DFT results

Tl2Ag2US4 (#12) by r2SCAN => mean atomic volume 24.6 Å³ per atom
Zn2GeTe4 (I-42m) by PBEsol => mean atomic volume 29.7 Å³ per atom
TiIn6 (#225) by MACE-MPA-0 (machine-learned potential) => mean atomic volume 24.5 Å³ per atom
Mg2In2La2PtLi (#1) by PBEsol => mean atomic volume 23.1 Å³ per atom
Zr2Au6In (#12) by r2SCAN => mean atomic volume 18.8 Å³ per atom
SiO2 (#167) by r2SCAN => mean atomic volume 10.5 Å³ per atom [experiment: SiO2 (P3221): volume 12.55 Å³/atom (diffraction)]
K3Ag3SbAs (#160), at 6 GPa by SOGGA11 => mean atomic volume 27.2 Å³ per atom
ZrW4O12 (#139) by r²SCAN+rVV10 => mean atomic volume 12.3 Å³ per atom
columbite NiNb2O6 by MS2 => mean atomic volume 11.1 Å³ per atom [experiment: volume 11.09 Å³/atom (diffraction)]
Ta2Co3NiSi6 (R3m) by r2SCAN => mean atomic volume 13.8 Å³ per atom
V8CrMn2 (#12) by r2SCAN => mean atomic volume 12.9 Å³ per atom
Cu3Ta7O19 (#176) by r²SCAN+U => mean atomic volume 11.7 Å³ per atom
GaAl4P2As3 (I-4m2), -0.75% uniaxial strain along [110] by GFN1-xTB (tight binding) => mean atomic volume 21.7 Å³ per atom
ordered Mo1.5W1.5Si (#155), 1 + 1 superlattice by r2SCAN => mean atomic volume 14.7 Å³ per atom
TiVInC (#186) by HSE06 => mean atomic volume 14.0 Å³ per atom
SrTiIrIn (#216) by PET-OMat-S (machine-learned potential) => mean atomic volume 20.1 Å³ per atom
Si (#206), +1% biaxial strain in the (111) plane by LDA => mean atomic volume 18.0 Å³ per atom [experiment: unstrained Si (Ia-3): volume 18.26 Å³/atom (diffraction)]
PdNi2AgSn2 (#65), +1.6% biaxial strain in the (100) plane by HSE12s => mean atomic volume 17.9 Å³ per atom
Pt5CoCu4Bi2 (#8) by r2SCAN => mean atomic volume 15.7 Å³ per atom
ZnTiAs2O6 (#8) by r2SCAN => mean atomic volume 13.7 Å³ per atom
Ge5C (#156) by r2SCAN => mean atomic volume 19.2 Å³ per atom
Bi4Ti3O12 (#12) by r2SCAN => mean atomic volume 12.9 Å³ per atom [experiment: Bi4Ti3O12 (Fmmm): volume 12.97 Å³/atom (diffraction)]
alpha-Mg2P2O7 by r2SCAN => mean atomic volume 10.9 Å³ per atom [experiment: volume 10.84 Å³/atom (diffraction)]
Mg3HfTi2Pt6 (Cmmm) by PBEsol => mean atomic volume 15.7 Å³ per atom